{"compound": "N2S4O4", "space_group": "P1", "method": "PBE+D3", "volume [Å³/atom]": 17}
{"compound": "diamond-cubic Ge", "space_group": "Fd-3m", "method": "GFN1-xTB (tight binding)", "volume [Å³/atom]": 24, "expt.": "volume 22.64 Å³/atom (298 K, diffraction)"}
{"compound": "Cl5CsSn2", "space_group": "#140", "method": "r²SCAN+rVV10", "volume [Å³/atom]": 30, "expt.": "volume 30.91 Å³/atom (diffraction)"}
{"compound": "Ir2PSiSr", "space_group": "#107", "method": "DFT (PBEsol)", "volume [Å³/atom]": 17}
{"compound": "Mn2Sc", "space_group": "#194", "method": "DFT (r2SCAN)", "volume [Å³/atom]": 17}
{"compound": "B2 caesium iodide", "method": "DFT (PBEsol)", "volume [Å³/atom]": 46, "expt.": "volume 47.62 Å³/atom (diffraction)"}
{"compound": "PbI2", "space_group": "Fd-3m", "method": "r²SCAN+rVV10", "volume [Å³/atom]": 43, "expt.": "PbI2 (R-3m): volume 41.84 Å³/atom (diffraction)"}
{"compound": "rocksalt yttrium monosulphide", "space_group": "#225", "system": "external pressure of 1.5 GPa", "method": "DFT-LDA", "volume [Å³/atom]": 20, "expt.": "YS (Fm-3m) at ambient pressure: volume 20.65 Å³/atom (diffraction)"}